Calculated properties

Crystal & Space group & Case & Theory & Remark & top zone-centre optical mode [cm^-1] & observed \\
\hline
TiRuCo2Si5 & P3m1 & - & PET-OMat-S (machine-learned potential) & without LO-TO splitting & 367 & - \\
Ti$_3$O & #167 & at the lattice parameters of Zr$_3$O & DFT (PBEsol) & without LO-TO splitting & 338 & - \\
La$_2$GaNiB$_2$N$_2$ & #115 & - & SevenNet-0 (machine-learned potential) & without LO-TO splitting & 1028 & - \\
LiGeNbO$_5$ & #62 & - & r2SCAN meta-GGA & without LO-TO splitting & 959 & - \\
W$_3$SnSe$_4$Te$_4$ & #25 & at the lattice parameters of W$_3$VSe$_4$Te$_4$ & rVV10 & without LO-TO splitting & 256 & - \\
Ag$_2$ZnO$_2$ & #72 & - & r2SCAN meta-GGA & without LO-TO splitting & 625 & - \\
Ni$_2$SnO$_4$ & #227 & at the lattice parameters of Ni$_2$GeO$_4$ & DFT (PBEsol) & without LO-TO splitting & 715 & - \\
InCu$_2$Sn$_4$ & #166 & at the lattice parameters of AgCu$_2$Sn$_4$ & SevenNet-0 (machine-learned potential) & without LO-TO splitting & 162 & - \\
Sn$_2$Hg$_2$ZnS$_5$ & #160 & - & r2SCAN meta-GGA & without LO-TO splitting & 298 & - \\
K3H2F & Immm & at 1.5 GPa & DFT (PBEsol) & without LO-TO splitting & 741 & - \\
In5As2Sb3 & R-3m & - & MACE-MPA-0 (machine-learned potential) & without LO-TO splitting & 109 & - \\
AuHg$_2$InTe$_4$ & #121 & - & DFT (PBEsol) & without LO-TO splitting & 161 & - \\
Cu2Ga2STe3 & C2 & +5.4% shear strain between [100] and [010] & PET-OMat-S+D3(BJ) (machine-learned potential) & without LO-TO splitting & 312 & - \\
barium hexafluoroiridate(IV) & #166 & under biaxial strain of -1.5% in the (11$\bar{2}$0) plane & DFT (PBEsol) & without LO-TO splitting & 618 & - \\
ordered Mg$_{0.25}$Hg$_{0.75}$S$_{0.5}$Te$_{0.5}$ & #160 & - & vdW-DF2 & without LO-TO splitting & 242 & - \\
Nb$_2$Mo$_4$IrAl & #6 & - & PET-OMAD-S (machine-learned potential) & without LO-TO splitting & 330 & - \\
Hf$_4$CdC$_2$As & #187 & - & MACE-MPA-0 (machine-learned potential) & without LO-TO splitting & 412 & - \\
Sc$_2$Pd$_3$Pt & #166 & at the lattice parameters of Sc$_2$Co$_3$Pt & HSE06 hybrid DFT & without LO-TO splitting & 448 & - \\
CrCu$_2$ZnN & #123 & - & SevenNet-0 (machine-learned potential) & without LO-TO splitting & 547 & - \\
Sr3(BO3)2 & Pnnm & - & r2SCAN meta-GGA & without LO-TO splitting & 1256 & - \\
Ca$_2$NbVO$_6$ & #2 & - & r2SCAN+U & without LO-TO splitting & 801 & - \\
AlBP$_2$ & #115 & - & r2SCAN meta-GGA & without LO-TO splitting & 673 & - \\
SnTiSe2Te2 & P3m1 & - & r2SCAN+D3(BJ) & without LO-TO splitting & 273 & - \\
bixbyite-type terbium(III) oxide & - & - & r2SCAN meta-GGA & without LO-TO splitting & 589 & highest zone-centre phonon = 576 cm⁻¹ (at room temperature, by Raman scattering, on fragments of single crystals) \\